Simulation summary

As measured, unstrained SiO2 (P3221) has a volume of 13.03 Å³/atom (diffraction). Within rigid-ion Morse (force field), SiO₂ (Ibam, No. 72) (ε_biax = -2.4% in the (010) plane) is found to have a volume of 11.7 Å³ per atom.
Within HSE06 with spin–orbit coupling, n-type carriers in SeS₂ (P1, No. 1) is found to have a Seebeck coefficient at 600 K (doping 1e+18 per cm³) of -609 μV/K, a Seebeck coefficient at 600 K (doping 1e+19 per cm³) of -413 μV/K, a Seebeck coefficient at 600 K (doping 1e+20 per cm³) of -231 μV/K and a Seebeck coefficient at 600 K (doping 1e+21 per cm³) of -108 μV/K.
Within r²SCAN+rVV10, CuInSnS₄ (Imma, No. 74) is found to have a bulk modulus of 82 GPa.
KLaO₂(101̄4) grown on Si(100) was studied in r²SCAN+rVV10, where its shortest distance across equals 1.76 Å.
Within r²SCAN+rVV10, Co₂Si(100) grown on Rb₂PtS₂(001), fit 2 (remark: this method failed a lab check: work of separation) is found to have a work of separation of 1.18 J/m².
Within HSE, Co substituting for Pt in HfPtNi4 (F-43m) (1 in 4) (remark: doubtful: the cells may be in different spin or electronic states, so their differences needn't come from the stated change) is found to have a density of states within about 0.4 eV of the Fermi level of 0.349 states/eV per atom.
Rb₂BrF₇ (C2/c, No. 15) was studied in r²SCAN, where its nearest neighbours (Br–F) equals 1.89 Å and its nearest neighbours (Rb–F) equals 2.77 Å.
Within r²SCAN, Rh3Al4 (R-3m) is found to have a formation energy of -0.98 eV per atom.
TlInNpCl6 (P42nm) was studied in r²SCAN+rVV10, where its energy above hull equals 151 meV/atom, its cohesive energy equals 3.68 eV/atom, its density equals 4.04 g/cm³ and its formation energy with spin-orbit coupling equals -1.675 eV/atom.
Nb₃V₃Sn₂ (Pmm2, No. 25) was studied in r²SCAN, where its theoretical band gap equals 0.00 eV.
Mn2FeGe (P4/mmm) was studied in r²SCAN, where its states at the Fermi level equals 0.59 per eV per atom.
ordered TiI₀.₅Br₀.₅Cl (Pmn2₁, No. 31) was studied in r²SCAN+U+rVV10, where its largest spin moment within a sphere equals 1.57 μB and its best other order less best altermagnet equals -41 meV per magnetic atom.
Within r²SCAN+rVV10 with HSE06 band edges, R-3m Ba3V2O8(01-12) on F-43m InSb(110) is found to have a valence offset (film less substrate) of -3.44 eV and a conduction offset (film less substrate) of 1.81 eV.
Within r²SCAN, Tm(SeO₃)Cl (Pnma, No. 62) (T/K = 300) is found to have a median speed (heat carriers along the best direction) of 2.1 km/s and a median lifetime (heat carriers along the best direction) of 6.5 ps.
Within derived from AMSET without the carriers' screening of phonons (r²SCAN's bands fitted to HSE06's, with spin-orbit coupling), and from the phonons' Boltzmann equation (r²SCAN), brownmillerite Sr₂In₂O₅ is found to have a peak figure of merit with electrons at 600 K for the lattice scaled from 300 K of 0.066.
ordered Si₀.₅Ge₀.₅O₂ (I4₁/a, No. 88) was studied in r²SCAN+D3(BJ), where its lowest optical phonon at the zone centre (negative if imaginary) equals 87.35 cm⁻¹.
Experiment gives CdS (wurtzite, P63mc) a thermal conductivity of 0.16 W/(cm K), or 16 W/(m K) (298 K). CdS (P4₂/mnm, No. 136) (T/K = 300) was studied in r²SCAN+rVV10, where its lattice thermal conductivity equals 4.4 W/(m K), its isotopically pure lattice thermal conductivity equals 4.5 W/(m K), its lattice thermal conductivity in 100 nm grains equals 3.1 W/(m K), its lattice thermal diffusivity equals 3.0 mm²/s, its isochoric heat capacity equals 1.46 MJ/(m³ K) and its heat capacity weighted anharmonic linewidth percent of frequency equals 2.0.
Mg₄ZnCdSe₆ (C2/m, No. 12) was studied in HSE, where its lowest optical phonon at the zone centre (negative if imaginary) equals 39.32 cm⁻¹.
A neutral Ti vacancy in AgCrTiS4 (I212121) (Ti-rich) was studied in r²SCAN, where its unrelaxed formation energy equals 7.57 eV and its change of net moment equals 0.0 μB.
Within r²SCAN with HSE06 band edges, V_{Li} in alpha-Li₃BO₃ (lattice site 4e (0.22, 0.02, 0.89), growth environment where the defect forms most readily) (remark: further charges may be stable) is found to have a formation energy with Fermi level in mid gap of -0.45 eV.
Within r²SCAN, Li4RaAs2 (R-3m) is found to have a r2SCAN gap without the coupling of 1.00 eV.
Experiment gives CdTe0.2S0.8 (alloy, wurtzite, P63mc) an optical gap of 2.0 eV (film, direct allowed transition, optical transmission). ordered CdTe₀.₂S₀.₈ (I4̄, No. 82) was studied in HSE06+D3, where its theoretical least direct gap equals 1.97 eV, its theoretical band gap with spin-orbit coupling equals 1.86 eV, its density equals 5.21 g/cm³ and its energy above competing phases equals 15 meV/atom.
Sn on In's site next to interstitial O in bixbyite In2O3 (Ia-3) was studied in PBE0, where its transition level above valence band (+1/-1) equals 2.45 eV.
Within HSE, Mg3ZnInSbTe4 (Cm) is found to have a formation energy of -0.75 eV per atom.
AlB₄N₅ (I4̄m2, No. 119) (+1% uniaxial strain parallel to [110]) was studied in r²SCAN, where its lowest optical phonon at the zone centre (negative if imaginary) equals 258.9 cm⁻¹, its mean lattice thermal conductivity at 300 K equals 232.6 W/(m K), its lattice thermal conductivity across the c axis at 300 K equals 285.5 W/(m K) and its mean lattice thermal conductivity at 300 K with a single isotope of each element equals 272.7 W/(m K).
F-43m ZnS(111)A on C2/c ZrMo2O8(20-1) was studied in r²SCAN+rVV10 with HSE06 band edges, where its valence offset (film less substrate) equals 2.04 eV and its conduction offset (film less substrate) equals 1.11 eV.
Zn₄OS₃ (P4̄3m, No. 215) (temperature: 300, carriers: holes, doping: 19) was studied in r²SCAN, where its ratio of the best axis's peak power factor with holes at 300 K by AMSET to the worst axis's at that doping equals 1.0, its peak figure of merit with holes at 300 K for an assumed lattice equals 0.55, its holes' deformation potential equals 2.0 eV, its electronic permittivity, as AMSET was given it equals 5.4 and its static permittivity, as AMSET was given it equals 9.4.
Within GGA-PBEsol, ordered CGe₀.₅Si₀.₅ (R3m, No. 160) is found to have a volume of 11.6 Å³ per atom.
Within GGA-PBEsol, TlAgMnSnI₆ (R3, No. 146) is found to have a volume of 35.7 Å³ per atom.
damiaoite (PtIn₂) was studied in HSE (remark: doubtful), where its density of states within about 0.4 eV of the Fermi level equals 0.291 states/eV per atom.
Within r²SCAN+U, CuMn(SeO4)2 (C2/m) is found to have a formation energy of -0.98 eV per atom.
Within r²SCAN+rVV10, Ag₃Bi₂SnTe₆ (C2/m, No. 12) is found to have a formation energy of -0.19 eV per atom.